DFT results

With hybrid DFT (HSE06), we obtain for rhombohedral ordered RuSe0.5S1.5 (R-3, #148) a theoretical smallest valence-to-conduction band separation at the same k-point of 1.65 eV.
Calculations on electrons in tetragonal AgAlSiSe4 (I-4, #82) with r2SCAN + spin-orbit coupling yield a maximum S²σ/τ at 300 K for abs(S) ≥ 100 μV/K of 3.1 ×10¹⁰ W/(m K² s) and a maximum S²σ/τ at 600 K for abs(S) ≥ 100 μV/K of 20 ×10¹⁰ W/(m K² s).
Calculations on YSc3Ir2 (Pmc21) with DFT (r2SCAN) yield a reflectivity (450 nm) of 46 %, a reflectivity (550 nm) of 45 %, a reflectivity (633 nm) of 47 % and a reflectivity (650 nm) of 48 %.
Calculations on hexagonal Mg3PdPt2Ga3 intermetallic (P-62m, #189) with DFT (r2SCAN) yield a real part of the dielectric constant at a wavelength of 633 nm of -17 and an Im(ε) at 633 nm of 20.
With r2SCAN+rVV10, we obtain for non-crystalline SiO2-B2O3-P2O5 (molar ratio 66.7:30:3.3) (remark: a learned potential made the glass; the cells have voids) a harmonic vibrational heat capacity per unit mass at 500 K of 1.06 J/g·K and a harmonic vibrational heat capacity per unit mass at 600 K of 1.14 J/g·K.
Calculations on a Ca interstitial in rhombohedral SrCa8As6 (strontium calcium arsenide) (R-3, #148) with hybrid DFT (HSE06) (remark: further charges may be stable) yield a (+2/+1) charge transition level above the VBM of 1.81 eV, a (+2/+1) charge transition level below the CBM of 0.24 eV, a (+1/0) charge transition level above the VBM of 1.99 eV and a (+1/0) charge transition level below the CBM of 0.06 eV.
With r2SCAN + spin-orbit coupling, we obtain for electrons in MgGaAlTe2Se2 (P1) a Seebeck coefficient at 600 K and a carrier concentration of 1e+18 cm⁻³ of -518 uV/K, a Seebeck coefficient at 600 K and a carrier concentration of 1e+19 cm⁻³ of -325 uV/K, a Seebeck coefficient at 600 K and a carrier concentration of 1e+20 cm⁻³ of -171 uV/K and a Seebeck coefficient at 600 K and a carrier concentration of 1e+21 cm⁻³ of -72 uV/K.
With PBEsol+SOC, we obtain for hexagonal Mo3Co2Ni intermetallic (P-6m2, #187) (on the lattice of Mo3Ru2Ni) a density of states within about 0.2 eV of the Fermi energy of 1.099 states/eV per atom, a largest local spin magnetic moment μ_spin of 0.753 Bohr magnetons and a maximum magnitude of the site-projected orbital moment of 0.063 Bohr magnetons.
With DFT (r2SCAN), we obtain for trigonal Ti4IrSe8 (titanium iridium selenide) (P-3m1, #164) a volume of 20.4 A^3/atom.
Calculations on tetragonal LaY3Mg4 intermetallic (P4/mmm, #123) with DFT (r2SCAN) yield a minimum Y–Mg interatomic distance of 3.30 Å and a minimum La–Mg interatomic distance of 3.38 Å.
With DFT (r2SCAN), we obtain for tetragonal ScTiFe2 intermetallic (P4/mmm, #123) a Curie point temperature of 1190 K, a mean-field ordering temperature of 1630 K and a Curie–Weiss temperature of 1630 K.
With DFT (r2SCAN), we obtain for monoclinic La2Mn2C2N (C2/m, #12) a minimum Mn–N interatomic distance of 1.89 Å, a minimum Mn–C interatomic distance of 2.03 Å and a minimum La–N interatomic distance of 2.55 Å.
With DFT (r2SCAN), we obtain for AgCuGaF6 (C2/c) a theoretical smallest valence-to-conduction band separation at the same k-point of 1.00 eV.
Calculations on cubic HfTaZn4 intermetallic (F-43m, #216) with DFT (r2SCAN) yield a magnetic moment of 0.00 Bohr magnetons per atom.
Calculations on orthorhombic Co7LiCu4 intermetallic (Pmm2, #25) with DFT (PBEsol) yield a density of states within about 0.4 eV of the Fermi energy of 0.946 states/eV per atom, a spin polarization P close to the Fermi level of -57.76 % and a largest local spin magnetic moment μ_spin of 1.607 Bohr magnetons.
With DFT (r2SCAN), we obtain for BaCa2Cu2Ge2 (R-3m) a ρ × λ (worst axis) of 87.8 ×10⁻¹⁶ Ω m².
Calculations on Ho replacing Ca in orthorhombic ordered Sr2.5Ca0.5AlO4F (Fmm2, #42) (in the growth that favours it most) with r2SCAN with HSE06 band edges (remark: further charges may be stable) yield an energy of formation for net charge +1 with the electron chemical potential at the VBM of -3.32 eV, an energy of formation for net charge 0 with the electron chemical potential at the VBM of 1.72 eV and an energy of formation for net charge -1 with the electron chemical potential at the VBM of 8.12 eV.
Calculations on GdBiOSe2 (P4/nmm) with r2SCAN+rVV10 yield a valence-band hole effective mass within the ab plane of 0.12 m_e.
With r2SCAN+rVV10, we obtain for Hg2Cr2TaS6 (C2/m) a minimum Cr–S interatomic distance of 2.38 Å, a minimum Ta–S interatomic distance of 2.43 Å and a shortest Hg–Hg bond length of 3.11 Å.
With hybrid DFT (HSE06), we obtain for the As$_\text{Ga}$ defect in a-In$_{0.1429}$Ga$_{0.1429}$Zn$_{0.1429}$O$_{0.5714}$ (site-averaged) (remark: this method failed its lab check; a learned potential made the glass; only 3 of 6 sites gave a value; often metastable) a (0/−1) charge transition level above the VBM of 3.92 eV and a (0/−1) charge transition level below the CBM of -1.14 eV.
With DFT (r2SCAN), we obtain for the (30-31) surface of YMgZn (P-62m) a work function φ of 3.50 eV.
Calculations on ThCr2Si2-type PrNi2As2 with DFT (r2SCAN) yield a C11 of 217 GPa, a C12 of 60.0 GPa, a C13 of 85.0 GPa, a C33 of 129 GPa, a C44 of 65.7 GPa and a C66 of 45.3 GPa.
Calculations on monoclinic RbAgPuCl5 (rubidium silver plutonium chloride) (C2/c, #15) with r2SCAN+rVV10 yield a magnetic moment of 0.62 Bohr magnetons per atom.
With an estimate of Ce³⁺'s light (PBEsol ΔSCF and a learned potential's force constants), we obtain for rhombohedral LaYI3Br3 (R3, #146) an estimated Ce³⁺ Stokes shift of 0.15 eV and an est. emission FWHM per band (Ce³⁺ doublet, 300 K) of 149 meV.